MoAl₁₂ (#204), for T = 600 K by r2SCAN (remark: metallic, and in good metals electrons carry most of the heat; by r2SCAN, their part is 33 W/(m K) at 300 K; the lattice part leaves out scattering by electrons, so may be too high) => lattice thermal conductivity 2.8 W/(m K), isotopically pure lattice thermal conductivity 2.8 W/(m K), lattice thermal conductivity in 100 nm grains 2.5 W/(m K), lattice thermal diffusivity 1.2 mm²/s, isochoric heat capacity 2.44 MJ/(m³ K), heat capacity weighted anharmonic linewidth percent of frequency 3.1
ScPt₃Ge (#99) by optB88-vdW => density of states within about 0.2 eV of the Fermi level 0.375 states/eV per atom
Ba₃YB₉O₁₈ (#176) by r2SCAN+SOC => valence spin splitting 0.00 meV, valence spin splitting coefficient α 0.00 eV Å, conduction spin splitting 0.00 meV, conduction spin splitting coefficient α 0.00 eV Å
Lu₃Cu₂AgO₆ (#12) by r2SCAN+rVV10 => volume 14.7 Å³ per atom
Sr₃Te₂O₉ (#194) by r2SCAN => mean Bader charge (Sr) 1.68 e, mean Bader charge (Te) 3.33 e, mean Bader charge (O) -1.30 e
ZnFeO(AsO₄) (#19) by r2SCAN+U => field gradient Vzz (Zn) -12.3 ×10²¹ V/m², field gradient's asymmetry (Zn) 0.47, quadrupole coupling size (Zn) 36.2 MHz, highest NQR line (Zn) 10.5 MHz, field gradient Vzz (Fe) -12.8 ×10²¹ V/m², field gradient's asymmetry (Fe) 0.09
C14H10FNO2 (P-1) by r2SCAN+rVV10 => energy above hull 246 meV/atom, cohesive energy 5.31 eV/atom, density 1.58 g/cm³
Au₄BiSb₃ (#221) by r2SCAN => field gradient Vzz (Bi) 0.00 ×10²¹ V/m², field gradient Vzz (Sb) -1.35 ×10²¹ V/m², field gradient's asymmetry (Sb) 0.00, quadrupole coupling size (Sb) 17.7 MHz, highest NQR line (Sb) 5.31 MHz
HgF₂·H₂O (#4) by an optimally tuned hybrid (PBE-based, with a spin-orbit correction) => calculated excess of the least direct gap over the band gap, by the optimally tuned hybrid 0.01 eV
Hf₂Si₂N₂O₅ glass, Cᵢ defect, avg. over sites by HSE06 (remark: this method failed its lab check in oxides; a learned potential made the glass) => effective correlation energy U (charge +2) 2.16 eV, effective correlation energy U (charge +1) -0.36 eV, effective correlation energy U (charge 0) 0.70 eV, effective correlation energy U (charge -1) -0.18 eV, effective correlation energy U (charge -2) 1.73 eV
Li₂SrGeS₄ (#121) by HSE06 => calculated band gap 3.24 eV [experiment: band gap 3.75 eV (powder, optical absorption edge)]
Li₄V₇O₁₂ (#2) by r2SCAN+U => largest atomic moment 2.12 μB, magnetisation 0.05 T, lead of parallel spins over the best other order -79 meV per magnetic atom